r2SCAN run on TlGeSbBr6 (P312) finished: lowest zone-centre optic mode frequency (negative when imaginary) = -61.40 cm-1, ε∞ (isotropic average) = 4.702, directionally averaged long-wavelength refractive index = 2.168
r2SCAN run on CeNi2B2C (I4/mmm) finished: volume = 11.1 Å³ per atom
r2SCAN run on Sr2NpO2N2 (I4/mmm) finished: electric field gradient (EFG) Vzz at strontium nuclei = -8.55 ×10²¹ V/m², quadrupole asymmetry parameter for strontium = 0.00, absolute value of eQV_zz/h at the strontium nucleus = 63.1 MHz, highest ν_NQR(Sr) = 10.5 MHz, electric field gradient (EFG) Vzz at oxygen nuclei = -1.27 ×10²¹ V/m², quadrupole asymmetry parameter for oxygen = 0.00
r2SCAN + SOC run on Cu2ZnSnSe4 (I-42m), electrons (remark: The undoped crystal's own electrons and holes change the coefficient by 10 μV/K or more up to 10¹⁸ per cm³ at 300 K, up to 10¹⁹ at 600 K and up to 10²⁰ at 900 K, and the second set's often at heavier doping and lower temperature too. Those values hang on the gap, and on giving electrons and holes the same relaxation time. r2SCAN usually makes a gap too narrow. HSE06 gives these bands a gap of 0.57 eV) finished: (PF/τ)_max (600 K, abs(S) ≥ 100 μV/K) = 13 ×10¹⁰ W/(m K² s)
DD-RSH-CAM run on Cs2BiSbTe4 (Pm), superlattice with a 1 + 1 repeat finished: calculated bandgap energy = 1.16 eV
r2SCAN run on SrAu2Zn9 (I41/amd) finished: ε2^inter(0.5 eV) = 104, ε2^inter(0.75 eV) = 63, ε2^inter(1 eV) = 43, ε2^inter(1.25 eV) = 38, ε2^inter(1.5 eV) = 43, ε2^inter(2 eV) = 26
r2SCAN run on HfCoAl5 (P4/mmm) finished: formation energy per atom = -0.44 eV/atom
r2SCAN run on SrPtAl9 (P63/mmc) finished: ε2^inter(0.5 eV) = 54, ε2^inter(0.75 eV) = 66, ε2^inter(1 eV) = 58, ε2^inter(1.25 eV) = 52, ε2^inter(1.5 eV) = 40, ε2^inter(2 eV) = 36
r2SCAN+rVV10 run on Sn2SbSe6 (C2/m) finished: plasma frequency = 2.08 eV, r.m.s. Fermi speed = 4.75 ×10⁵ m/s, interconnect figure of merit ρλ = 55.3 ×10⁻¹⁶ Ω m², minimum plasma frequency = 1.06 eV, plasma frequency along the direction where it is highest = 2.73 eV, ρ0λ along the best axis = 31.1 ×10⁻¹⁶ Ω m²
r2SCAN+rVV10 run on Pb15NbTe24 (P1) finished: calculated density = 7.74 g cm⁻³, energy above the convex hull of competing phases = 124 meV/atom, atomisation energy per atom = 3.13 eV/atom
r2SCAN run on Li4SrO (Pmmm) finished: calculated bandgap energy = 0.00 eV
r2SCAN+rVV10 run on Cs6O2BrCl (R3) finished: splitting of the top two valence bands = 0.00 eV
HSE06+BSE run on alpha-PbO2-type MgH2, ε_[010] = +0.8%, uniaxial finished: 589 nm refractive index with excitonic contributions included = 2.195; vs measured: unstrained MgH2 (alpha, rutile type, P42/mnm): refractive index = 1.95 (at 589.3 nm, in the basal plane, optical measurement)
r2SCAN run on ZnBeSi2O6 (Ibam) finished: me*[001] = 0.52 mₑ, me*[100] = 0.53 mₑ, b-axis electron effective mass = 0.54 mₑ
r2SCAN run on Ti2AlC MAX phase (P63/mmc), isolated Cu impurity (remark: it replaces Al; with a chemical potential of -0.83 eV for the replaced atom) finished: solution energy relative to the elemental solute = 0.69 eV
GFN1-xTB (tight binding) run on VPd7 (I4/mmm), +1% uniaxial strain along [110] (remark: without LO-TO splitting) finished: top zone-centre optical mode = 203 cm-1